MACE-MPA-0 (machine-learned potential) predicts that tetragonal MgGeP2 in #122 (shear strain of +1.5% between the [100] and [001] directions) has a lowest ω_opt(Γ) (< 0 if imaginary) of 104.9 cm-1.

r2SCAN+rVV10 gives orthorhombic barium yttrium selenide BaY2Se4 in #62 (calculated at 600 K) a phonon frequency at which cumulative κ_lat reaches 50% of the total of 46 cm-1 and a phonon frequency at which cumulative κ_lat reaches 90% of the total of 112 cm-1.

HSE06 with spin–orbit coupling predicts that the Si0.5625Ge0.4375/Si0.21875Ge0.6875Sn0.09375 heterojunction, strained to Ge (001) has a CBO (second layer − the first layer) of 0.432 eV, a VBO (first layer − the second layer) of -0.318 eV, a calculated energy gap of the first layer of 0.640 eV and a calculated energy gap of the second layer of 0.753 eV.

DFT-r2SCAN predicts that tetragonal La-Pt-Zn-Al compound La2Pt4ZnAl3 in #115 has a Zn quadrupolar coupling constant CQ (absolute value) of 9.15 MHz and a highest pure quadrupole resonance frequency of zinc of 2.75 MHz.

r2SCAN+rVV10 and r2SCAN gives cubic copper tantalum telluride Cu3TaTe4 in #215 a band center of the strongest IR absorption of 226 cm-1, an integrated intensity of the strongest infrared absorption band of 82.9 km/mol, a total integrated IR intensity of 107 km/mol and a max. polar LO freq. of 228 cm-1.

DFT (LDA) gives hexagonal palladium telluride PdTe in #186 (remark: doubtful: it includes the strain energy of another functional's geometry) an energy per atom referenced to the P63/mmc structure of 308.4 meV atom⁻¹.

DFT-r2SCAN predicts that Mg5PdIn2Ga2 in P4/mbm has an imaginary part of the interband dielectric function at 3 eV of 10 and an imaginary part of the interband dielectric function at 5 eV of 2.4.

r2SCAN+rVV10 gives orthorhombic strontium yttrium gold telluride SrYAuTe3 in #63 an energy above the hull (EAH) of 13 meV atom⁻¹, a cohesive energy of 4.32 eV/atom, a mass density of 6.94 g/cm^3 and an E_form (SOC) of -1.374 eV/atom.

DFT-HSE06 gives the (010) surface of La2YRhPd2Sn3 in Amm2 (6.5 Å film) an electron work function of 2.64 eV.

r2SCAN+rVV10 gives triclinic C12H15ClN2OS in #2 a C24 of -1.0 GPa, a C25 of -0.7 GPa, a C26 of 0.7 GPa, a C34 of 4.6 GPa, a C35 of -1.0 GPa and a C36 of -3.7 GPa.

DFT-r2SCAN predicts that monoclinic PN2H in #13 has a calculated Eg^dir of 5.50 eV.

DFT-PBEsol gives orthorhombic Ce-Cu-Al compound CeCuAl3 in #42 an average DOS within approximately ±0.4 eV of the Fermi level of 2.045 states/eV per atom, a spin polarization near the Fermi level of 47.53 % and a highest spin moment of any atom of 0.557 Bohr magnetons. When CeCuAl3 (I4mm) is measured, the ordered moment is 0.28 μB (for Ce, the largest in an amplitude-modulated structure, below 2.7 K, by neutron diffraction, on a single crystal).

DFT-HSE06 gives monoclinic scandium titanium selenide ScTiSe3 in #12 a magnitude of the largest Ti magnetic moment within atomic spheres of 0.82 Bohr magnetons.

DFT-r2SCAN gives monoclinic SrCuSbS3 in #11 (remark: has imaginary modes) an electronic contribution to the dielectric constant of 8.25, a refractive index of 2.87, a refractive index anisotropy (Δn) of 0.523, a R (below Eg) of 0.234, an αel of 23.2 Å³ per formula unit and a max. polar LO freq. of 285 cm-1.

DFT-r2SCAN gives monoclinic Ba2Cu2P2Te2O13 in #15 an energy above the hull (EAH) of 0.0 meV atom⁻¹, a cohesive energy of 4.90 eV/atom, a mass density of 5.22 g/cm^3 and an E_form (SOC) of -2.037 eV/atom.

r2SCAN+rVV10 predicts that rhombohedral thallium holmium selenide TlHoSe2 in #166 has a bulk/shear modulus ratio of 1.70, a compressional wave velocity of 3.29 km/s, a S-wave velocity VS of 1.89 km/s, a vm of 2.10 km/s, a T_Debye of 205 K and a minimum lattice thermal conductivity κ_min of 0.43 W/m-K.

SevenNet-0+D3(BJ) (machine-learned potential) predicts that cubic magnesium silicide Mg2Si in #225 ((111) biaxial strain, ε = -2%) has a lowest ω_opt(Γ) (< 0 if imaginary) of 230.4 cm-1.

r2SCAN+rVV10 with HSE06 band edges gives a Tm_{Zn} center in tetragonal ZnSiSb2 in #122 (at the chemical potential limit most favorable to the defect) a midgap formation energy of 2.68 eV.

DFT-r2SCAN gives tetragonal Ca-Au-Zn compound Ca5Au2Zn in #140 an imaginary part of the interband dielectric function at 0.5 eV of 83, an imaginary part of the interband dielectric function at 0.75 eV of 45, an imaginary part of the interband dielectric function at 1 eV of 35, an imaginary part of the interband dielectric function at 1.25 eV of 27, an imaginary part of the interband dielectric function at 1.5 eV of 16 and an imaginary part of the interband dielectric function at 2 eV of 9.8.

DFT-r2SCAN predicts that orthorhombic yttrium nickel silicide YNi5Si2 in #71 has a C44 of 53.2 GPa, a C55 of 113 GPa and a C66 of 85.4 GPa.

DFT-r2SCAN gives cubic K-Pt compound K2Pt in #225 a max. polar LO freq. of 122 cm-1.

DFT-r2SCAN gives ErPt3 in Pm-3m an imaginary part of the interband dielectric function at 0.5 eV of 12, an imaginary part of the interband dielectric function at 0.75 eV of 17, an imaginary part of the interband dielectric function at 1 eV of 13, an imaginary part of the interband dielectric function at 1.25 eV of 16, an imaginary part of the interband dielectric function at 1.5 eV of 20 and an imaginary part of the interband dielectric function at 2 eV of 16.

r2SCAN shifted to the HSE06 gap predicts that monoclinic CuP3O9 in #9 has a refractive index extrapolated to infinite wavelength of 1.93, an electronic contribution to the dielectric constant of 3.71, a real part of the complex refractive index at 589 nm of 2.21, a birefringence in the long-wavelength limit of 0.168, a birefringence value (Δn) at λ = 589 nm of 0.355 and a lowest photon energy with direct absorption coefficient α_dir ≥ 1 μm⁻¹ of 2.43 eV.

DFT-HSE06 gives tetragonal cesium potassium lead bromide CsKPbBr4 in #107 a calculated band gap of 2.87 eV.

DFT-r2SCAN gives orthorhombic strontium copper indium nitride Sr8Cu3In4N5 in #71 a resistivity–mean free path product along the worst axis of 417 ×10⁻¹⁶ Ω m².

DFT (LDA) gives tetragonal Al4PAsSb2 in #82 a directionally averaged hole effective mass (harmonic mean) of 0.274 m0.

DFT-r2SCAN predicts that NbNi12Ge3 in P4/mmm has an average volume per atom of 11.3 Å3/atom.

r2SCAN+D3(BJ) predicts that triclinic C8H12Se4 in #2 has a bulk elastic modulus of 9 GPa.

r2SCAN+U gives monoclinic LaNiTeO6 in #5 a C11 of 238 GPa, a C12 of 109 GPa, a C13 of 95.9 GPa, a C22 of 255 GPa, a C23 of 93.9 GPa and a C33 of 191 GPa.

r2SCAN+D3(BJ) gives SrBi2O4 in C2/m (at 3 GPa) a cell parameter a of 18.73 Å, a unit-cell edge length b of 4.299 Å, a unit-cell parameter c of 5.765 Å, a mass density of 8.158 g/cm^3, an average nearest-neighbor distance of 2.130 Å and a minimum distance from O to its nearest neighbors of 2.011 Å. In the lab, SrBi2O4 (C2/m) shows a = 19.301, b = 4.356, c = 6.105 Å (X-ray powder diffraction, on the paper's own axes). In the lab, SrBi2O4 (C2/m) at ambient pressure shows a density of 7.392 g/cm³ (from XRD lattice parameters).

r2SCAN+rVV10 gives a-(HfO2)0.809(La2O3)0.093(SiO2)0.098 (remark: a learned potential made the glass; this method failed its lab check; its conductivities tend to be low) an AF thermal conductivity at 100 K of 0.396 W/m-K, an AF thermal conductivity at 150 K of 0.538 W/m-K, an AF thermal conductivity at 200 K of 0.644 W/m-K, an AF thermal conductivity at 250 K of 0.721 W/m-K, an AF thermal conductivity at 400 K of 0.844 W/m-K and an AF thermal conductivity at 500 K of 0.882 W/m-K.

DFT-r2SCAN gives monoclinic La-Ru-Au compound La4RuAu in #15 a shortest La–Ru distance of 2.80 Å and a shortest La–Au distance of 3.08 Å.